Computed values

Task: estimate the HSE06@PBE result for GaSe3Y (P3m1).
Answer: computed bandgap energy 1.08 eV

Q: What does DFT-PBEsol give for w-BN (P63mc) (at 16 GPa)?
A: The computed bandgap energy is 4.86 eV.
In experiments on BN (hexagonal (h-BN), P63/mmc) at ambient pressure, the band gap is 5.8 eV (reflection).

Task: estimate the DFT-HSE06 result for lanthanum oxybromide (P4/nmm).
Answer: computed bandgap energy 5.18 eV
Experimentally, it has a band gap of 5.35 eV (powder, diffuse reflectance).

Task: estimate the DFT-r2SCAN result for Ga4Li2Mo (I4/mmm).
Answer: computed bandgap energy 0.00 eV

Task: estimate the HSEsol result for AlNaS4Si (I-4).
Answer: computed bandgap energy 4.44 eV

Q: What does HSE06@PBE give for rock-salt sodium chloride?
A: The computed bandgap energy is 6.48 eV.
When it is measured, the band gap is 8.77 eV (direct).

Task: estimate the an optimally tuned hybrid with spin-orbit coupling result for La4O4Se3 (Amm2).
Answer: computed bandgap energy 2.54 eV
In the lab, it shows a band gap of 1.89 eV (diffuse reflectance).

Task: estimate the DFT-HSE06 result for CdLiO (R-3m).
Answer: computed bandgap energy 0.44 eV